DFT results

1. CaGa2SiN4 (space group I-42m): r2SCAN pressure derivative of the band gap 38.8 meV/GPa, theoretical volume deformation potential of the band gap aV -5.56 eV, theoretical direct band gap deformation potential ∂Eg,dir/∂ln V -3.11 eV, modulus of hydrostatic compression 143 GPa
2. C14H14Br2N4Pb (space group P2/c, no. 13): r2SCAN+rVV10 pressure derivative of the band gap -204 meV/GPa, theoretical volume deformation potential of the band gap aV 1.82 eV, theoretical direct band gap deformation potential ∂Eg,dir/∂ln V 1.95 eV, modulus of hydrostatic compression 8.9 GPa
3. NiInTeO6 (space group P4_2nm, no. 102): r2SCAN+U pressure derivative of the band gap 30.0 meV/GPa, theoretical volume deformation potential of the band gap aV -4.95 eV, d ln M/d ln V 2.23, modulus of hydrostatic compression 165 GPa
4. magnesium orthosilicate (Mg2SiO4) (space group Fd-3m, no. 227): r2SCAN pressure derivative of the band gap 55.7 meV/GPa, theoretical volume deformation potential of the band gap aV -10.7 eV, theoretical direct band gap deformation potential ∂Eg,dir/∂ln V -11.0 eV, modulus of hydrostatic compression 192 GPa [observed: bulk modulus 184 GPa (single crystal, single-crystal X-ray compression)]
5. Cs2SiSe4 (space group C2/m, no. 12): r2SCAN+rVV10 pressure derivative of the band gap -73.4 meV/GPa, theoretical volume deformation potential of the band gap aV 1.21 eV, theoretical direct band gap deformation potential ∂Eg,dir/∂ln V 1.35 eV, modulus of hydrostatic compression 16.5 GPa
6. Na4CrO4 (space group P-1, no. 2): r2SCAN+U pressure derivative of the band gap 32.7 meV/GPa, theoretical volume deformation potential of the band gap aV -1.93 eV, theoretical direct band gap deformation potential ∂Eg,dir/∂ln V -1.95 eV, d ln M/d ln V 0.07, modulus of hydrostatic compression 59.0 GPa
7. Mg2CoWO6 (space group R3, no. 146): r2SCAN+U pressure derivative of the band gap -17.8 meV/GPa, theoretical volume deformation potential of the band gap aV 2.73 eV, theoretical direct band gap deformation potential ∂Eg,dir/∂ln V 2.64 eV, d ln M/d ln V 0.05, modulus of hydrostatic compression 154 GPa
8. BaCaSnSb2 (space group Cmc2_1, no. 36): r2SCAN+rVV10 pressure derivative of the band gap -19.8 meV/GPa, theoretical volume deformation potential of the band gap aV 0.63 eV, theoretical direct band gap deformation potential ∂Eg,dir/∂ln V 0.58 eV, modulus of hydrostatic compression 31.6 GPa
9. Ca2BiScO6 (space group P21/c): r2SCAN pressure derivative of the band gap 39.6 meV/GPa, theoretical volume deformation potential of the band gap aV -5.76 eV, theoretical direct band gap deformation potential ∂Eg,dir/∂ln V -5.74 eV, modulus of hydrostatic compression 145 GPa
10. strontium peroxide (SrO2) (space group C2/c, no. 15): r2SCAN pressure derivative of the band gap 43.8 meV/GPa, theoretical volume deformation potential of the band gap aV -2.67 eV, modulus of hydrostatic compression 61.0 GPa
11. Hf3Pd4Bi2Sb2 (space group I-42m): r2SCAN pressure derivative of the band gap 18.3 meV/GPa, theoretical volume deformation potential of the band gap aV -1.98 eV, theoretical direct band gap deformation potential ∂Eg,dir/∂ln V -1.78 eV, modulus of hydrostatic compression 109 GPa
12. Ca2VO3 (space group P-3m1, no. 164): r2SCAN+U pressure derivative of the band gap -16.2 meV/GPa, theoretical volume deformation potential of the band gap aV 2.22 eV, theoretical direct band gap deformation potential ∂Eg,dir/∂ln V 2.18 eV, d ln M/d ln V 0.23, modulus of hydrostatic compression 137 GPa
13. tungsten ditelluride (WTe2) (space group P-6m2, no. 187): r2SCAN+rVV10 pressure derivative of the band gap -64.9 meV/GPa, theoretical volume deformation potential of the band gap aV 1.93 eV, theoretical direct band gap deformation potential ∂Eg,dir/∂ln V -0.88 eV, modulus of hydrostatic compression 29.7 GPa
14. Rb2AuSbS4 (space group Pbcm, no. 57): r2SCAN+rVV10 pressure derivative of the band gap -124 meV/GPa, theoretical volume deformation potential of the band gap aV 2.18 eV, theoretical direct band gap deformation potential ∂Eg,dir/∂ln V 1.83 eV, modulus of hydrostatic compression 17.6 GPa
15. Ba3Si6O12N2 (space group P-3): r2SCAN pressure derivative of the band gap 41.1 meV/GPa, theoretical volume deformation potential of the band gap aV -3.10 eV, theoretical direct band gap deformation potential ∂Eg,dir/∂ln V -4.06 eV, modulus of hydrostatic compression 75.5 GPa
16. Rb2SBr6 (space group Fm-3m, no. 225): r2SCAN+rVV10 pressure derivative of the band gap -111 meV/GPa, theoretical volume deformation potential of the band gap aV 2.04 eV, modulus of hydrostatic compression 18.3 GPa